Values from experiment

[experimental] Nb7P4 (C2/m, Z = 4, diffraction): unit cell volume = 688.7 Å³, or 15.65 Å³ per atom
[experimental] CeCu2In (MnCu2Al type, Fm-3m, Z = 4): unit cell volume = 312.4 Å³, or 19.52 Å³ per atom
[experimental] SiO2 (P42/mnm, 6 atoms per cell, powder): unit cell volume = 46.54 Å³, or 7.76 Å³ per atom
[experimental] Ir2Sc (C15 Cu2Mg type, Fd-3m, 24 atoms per cell): unit cell volume = 396.4 Å³, or 16.52 Å³ per atom
[experimental] ReO3 (D0_9, Pm-3m, Z = 1): unit cell volume = 52.65 Å³, or 13.16 Å³ per atom
[experimental] C6HNCl6 (Pbcm, Z = 4, 293 K, diffraction): unit cell volume = 1035 Å³, or 18.48 Å³ per atom
[experimental] LiLa4CuO8 (Cmmm, 28 atoms per cell, diffraction): unit cell volume = 362.7 Å³, or 12.96 Å³ per atom
[experimental] Sn2Fe (C16 type, I4/mcm, 12 atoms per cell): unit cell volume = 226.8 Å³, or 18.90 Å³ per atom
[experimental] LaNi5 (P6/mmm, 6 atoms per cell): unit cell volume = 86.68 Å³, or 14.45 Å³ per atom
[experimental] Lu3Co29Si4B10 (P4/nmm, Z = 2, diffraction): unit cell volume = 977.5 Å³, or 10.63 Å³ per atom
[experimental] TmAl2 (Fd-3m, 24 atoms per cell, powder): unit cell volume = 470.9 Å³, or 19.62 Å³ per atom
[experimental] CaWO4 (I41/a, 24 atoms per cell, 298 K, diffraction): unit cell volume = 312.6 Å³, or 13.02 Å³ per atom
[experimental] SnH11C6N2Cl3 (P212121, 92 atoms per cell, 293 K, diffraction): unit cell volume = 1112 Å³, or 12.09 Å³ per atom
[experimental] ThGeO4 (zircon, I41/amd, 24 atoms per cell): unit cell volume = 341.6 Å³, or 14.23 Å³ per atom
[experimental] C8H6Br2CuN2 (C2/m, Z = 4, 138 K, diffraction): unit cell volume = 896.8 Å³, or 11.80 Å³ per atom
[experimental] CeC2 (CaC2 type, I4/mmm, Z = 2): unit cell volume = 97.25 Å³, or 16.21 Å³ per atom